{"formula": "Co2 Sc2 Se5", "sg": "No. 166", "xc": "r2SCAN+rVV10", "max. atomic moment [μB]": 2.15, "saturation magnetisation μ_0M_s [T]": 0.00, "magnitude of the spin polarisation P at the Fermi energy [%]": 0.00, "ferromagnetic stabilization energy relative to the lowest competing magnetic order [meV per magnetic atom]": -131}
{"formula": "C2 Cr2 Mn1", "sg": "No. 62", "xc": "DFT (r2SCAN)", "max. atomic moment [μB]": 2.17, "saturation magnetisation μ_0M_s [T]": 0.00, "magnitude of the spin polarisation P at the Fermi energy [%]": 0.00}
{"formula": "C1 Cr1 Ti3", "sg": "No. 5", "xc": "DFT (r2SCAN)", "max. atomic moment [μB]": 2.56, "saturation magnetisation μ_0M_s [T]": 0.00, "magnitude of the spin polarisation P at the Fermi energy [%]": 0.00}
{"formula": "Sc2Sn", "sg": "I4/mmm", "xc": "DFT (r2SCAN)", "max. atomic moment [μB]": 0.29, "saturation magnetisation μ_0M_s [T]": 0.11, "magnitude of the spin polarisation P at the Fermi energy [%]": 57, "ferromagnetic stabilization energy relative to the lowest competing magnetic order [meV per magnetic atom]": 4}
{"formula": "Mn3 Mo1 Nb1 P5", "sg": "No. 11", "xc": "r2SCAN+rVV10", "remark": "the magnetic order is undecided", "max. atomic moment [μB]": 3.19, "saturation magnetisation μ_0M_s [T]": 0.00, "magnitude of the spin polarisation P at the Fermi energy [%]": 0.00, "ferromagnetic stabilization energy relative to the lowest competing magnetic order [meV per magnetic atom]": -40}
{"formula": "BaSc2Sn3", "sg": "I4/mmm", "xc": "DFT (r2SCAN)", "remark": "the magnetic order is undecided", "max. atomic moment [μB]": 0.31, "saturation magnetisation μ_0M_s [T]": 0.00, "magnitude of the spin polarisation P at the Fermi energy [%]": 0.00, "ferromagnetic stabilization energy relative to the lowest competing magnetic order [meV per magnetic atom]": -2}
{"formula": "PbMn2Cl6", "sg": "P-31m", "xc": "r2SCAN+U+rVV10", "max. atomic moment [μB]": 4.49, "saturation magnetisation μ_0M_s [T]": 0.00, "ferromagnetic stabilization energy relative to the lowest competing magnetic order [meV per magnetic atom]": -2}
{"formula": "Co2 Cu1 O4", "sg": "No. 14", "xc": "r2SCAN+U", "max. atomic moment [μB]": 0.62, "saturation magnetisation μ_0M_s [T]": 0.00, "ferromagnetic stabilization energy relative to the lowest competing magnetic order [meV per magnetic atom]": -35}
{"formula": "Ag2ScRuO5", "sg": "C2/m", "xc": "DFT (r2SCAN)", "max. atomic moment [μB]": 1.35, "saturation magnetisation μ_0M_s [T]": 0.00, "ferromagnetic stabilization energy relative to the lowest competing magnetic order [meV per magnetic atom]": -183}
{"formula": "Cr1 Mo1 O4", "sg": "No. 113", "xc": "r2SCAN+U", "max. atomic moment [μB]": 2.44, "saturation magnetisation μ_0M_s [T]": 0.73, "ferromagnetic stabilization energy relative to the lowest competing magnetic order [meV per magnetic atom]": 12}
{"formula": "BaCoTeO6", "sg": "P312", "xc": "r2SCAN+U", "max. atomic moment [μB]": 0.96, "saturation magnetisation μ_0M_s [T]": 0.00, "ferromagnetic stabilization energy relative to the lowest competing magnetic order [meV per magnetic atom]": -1}
{"formula": "Cl16 Mn9 Te2", "sg": "No. 58", "xc": "r2SCAN+rVV10", "max. atomic moment [μB]": 4.42, "saturation magnetisation μ_0M_s [T]": 0.00}
{"formula": "MnWO4", "sg": "P2/c", "observed": "ordered moment = 4.5 μB (wolframite, monoclinic P2/c, for Mn, 9 K, neutron diffraction)", "xc": "r2SCAN+U", "max. atomic moment [μB]": 4.18, "saturation magnetisation μ_0M_s [T]": 0.00, "ferromagnetic stabilization energy relative to the lowest competing magnetic order [meV per magnetic atom]": -6}
{"formula": "N2 Sc1 Ti2 V1", "sg": "No. 38", "xc": "DFT (r2SCAN)", "max. atomic moment [μB]": 0.69, "saturation magnetisation μ_0M_s [T]": 0.00, "magnitude of the spin polarisation P at the Fermi energy [%]": 0.00, "ferromagnetic stabilization energy relative to the lowest competing magnetic order [meV per magnetic atom]": -29}
{"formula": "Ge2 K1 O9 V3", "sg": "No. 194", "xc": "r2SCAN+U", "max. atomic moment [μB]": 1.49, "saturation magnetisation μ_0M_s [T]": 0.00, "ferromagnetic stabilization energy relative to the lowest competing magnetic order [meV per magnetic atom]": -4}
{"formula": "Cr1 Pt12 Ti3", "sg": "No. 123", "xc": "DFT (r2SCAN)", "remark": "the magnetic order is undecided", "max. atomic moment [μB]": 3.40, "saturation magnetisation μ_0M_s [T]": 0.17, "magnitude of the spin polarisation P at the Fermi energy [%]": 29, "ferromagnetic stabilization energy relative to the lowest competing magnetic order [meV per magnetic atom]": 1}
{"formula": "Ca2 Mn2 O9 Y2", "sg": "No. 150", "xc": "hybrid DFT (HSE06)", "remark": "the magnetic order is undecided", "max. atomic moment [μB]": 2.53, "saturation magnetisation μ_0M_s [T]": 0.13, "ferromagnetic stabilization energy relative to the lowest competing magnetic order [meV per magnetic atom]": -3}
{"formula": "Ga1 Ge3 Mn4 Y2", "sg": "No. 38", "xc": "DFT (r2SCAN)", "max. atomic moment [μB]": 3.54, "saturation magnetisation μ_0M_s [T]": 0.00, "magnitude of the spin polarisation P at the Fermi energy [%]": 0.00, "ferromagnetic stabilization energy relative to the lowest competing magnetic order [meV per magnetic atom]": -68}
{"formula": "Co3 Pt1 Rh4", "sg": "No. 187", "xc": "DFT (r2SCAN)", "max. atomic moment [μB]": 2.24, "saturation magnetisation μ_0M_s [T]": 1.08, "magnitude of the spin polarisation P at the Fermi energy [%]": 16, "ferromagnetic stabilization energy relative to the lowest competing magnetic order [meV per magnetic atom]": 128}
{"formula": "B2 CoGa", "sg": "No. 221", "xc": "OFR2", "max. atomic moment [μB]": 0.49, "saturation magnetisation μ_0M_s [T]": 0.00, "magnitude of the spin polarisation P at the Fermi energy [%]": 0.00, "ferromagnetic stabilization energy relative to the lowest competing magnetic order [meV per magnetic atom]": -19}
{"formula": "Pu3Al", "sg": "Pm-3m", "xc": "DFT (r2SCAN)", "max. atomic moment [μB]": 5.37, "saturation magnetisation μ_0M_s [T]": 2.04, "magnitude of the spin polarisation P at the Fermi energy [%]": 9, "ferromagnetic stabilization energy relative to the lowest competing magnetic order [meV per magnetic atom]": 104}
{"formula": "Ba12 Mo1 P11 Sn3 Zn1", "sg": "No. 1", "xc": "r2SCAN+rVV10", "max. atomic moment [μB]": 2.48, "saturation magnetisation μ_0M_s [T]": 0.00, "ferromagnetic stabilization energy relative to the lowest competing magnetic order [meV per magnetic atom]": -1}
{"formula": "AlTiS3", "sg": "P-3m1", "xc": "r2SCAN+rVV10", "remark": "the magnetic order is undecided", "max. atomic moment [μB]": 0.70, "saturation magnetisation μ_0M_s [T]": 0.00, "magnitude of the spin polarisation P at the Fermi energy [%]": 0.00, "ferromagnetic stabilization energy relative to the lowest competing magnetic order [meV per magnetic atom]": -1}
{"formula": "Cu1 Ir1 O3", "sg": "No. 4", "xc": "DFT (r2SCAN)", "max. atomic moment [μB]": 0.56, "saturation magnetisation μ_0M_s [T]": 0.00, "magnitude of the spin polarisation P at the Fermi energy [%]": 1, "ferromagnetic stabilization energy relative to the lowest competing magnetic order [meV per magnetic atom]": -63}
{"formula": "Co2 Sb1 Zn1", "sg": "No. 164", "xc": "DFT (r2SCAN)", "max. atomic moment [μB]": 2.06, "saturation magnetisation μ_0M_s [T]": 0.00, "magnitude of the spin polarisation P at the Fermi energy [%]": 0.00, "ferromagnetic stabilization energy relative to the lowest competing magnetic order [meV per magnetic atom]": -8}
{"formula": "Mo1 O5 P1", "sg": "No. 9", "xc": "r2SCAN+U", "max. atomic moment [μB]": 0.43, "saturation magnetisation μ_0M_s [T]": 0.00, "ferromagnetic stabilization energy relative to the lowest competing magnetic order [meV per magnetic atom]": -6}
{"formula": "In3 Ir1 Sc4", "sg": "No. 123", "xc": "DFT-PBEsol", "remark": "the magnetic order is undecided", "max. atomic moment [μB]": 0.28, "saturation magnetisation μ_0M_s [T]": 0.00, "magnitude of the spin polarisation P at the Fermi energy [%]": 0.00, "ferromagnetic stabilization energy relative to the lowest competing magnetic order [meV per magnetic atom]": -2}
{"formula": "Co3 Dy2 Fe1", "sg": "No. 166", "xc": "DFT (r2SCAN)", "remark": "4f moments left out", "max. atomic moment [μB]": 2.63, "saturation magnetisation μ_0M_s [T]": 0.63, "magnitude of the spin polarisation P at the Fermi energy [%]": 55, "ferromagnetic stabilization energy relative to the lowest competing magnetic order [meV per magnetic atom]": 58}
{"formula": "B20-type MnGe", "observed": "ordered moment = 1.83 μB (B20 cubic, for Mn, 10 K, neutron powder diffraction), saturation moment per atom = 0.95 μB (B20, in a saturating field, 5 K, approximate; field-induced technical saturation above about 13 T, helimagnet, magnetization curves)", "xc": "DFT (r2SCAN)", "max. atomic moment [μB]": 3.21, "saturation magnetisation μ_0M_s [T]": 0.00, "magnitude of the spin polarisation P at the Fermi energy [%]": 0.00, "ferromagnetic stabilization energy relative to the lowest competing magnetic order [meV per magnetic atom]": -20}
{"formula": "NiAu3O6", "sg": "R-3m", "xc": "r2SCAN+U", "max. atomic moment [μB]": 1.68, "saturation magnetisation μ_0M_s [T]": 0.07, "ferromagnetic stabilization energy relative to the lowest competing magnetic order [meV per magnetic atom]": 1}
{"formula": "Mn1 O4 V1", "sg": "No. 74", "xc": "hybrid DFT (HSE06)", "max. atomic moment [μB]": 3.28, "saturation magnetisation μ_0M_s [T]": 0.00, "ferromagnetic stabilization energy relative to the lowest competing magnetic order [meV per magnetic atom]": -42}
{"formula": "Mn2 Te5 V1", "sg": "No. 187", "xc": "r2SCAN+rVV10", "max. atomic moment [μB]": 4.05, "saturation magnetisation μ_0M_s [T]": 0.34, "magnitude of the spin polarisation P at the Fermi energy [%]": 34, "ferromagnetic stabilization energy relative to the lowest competing magnetic order [meV per magnetic atom]": -13}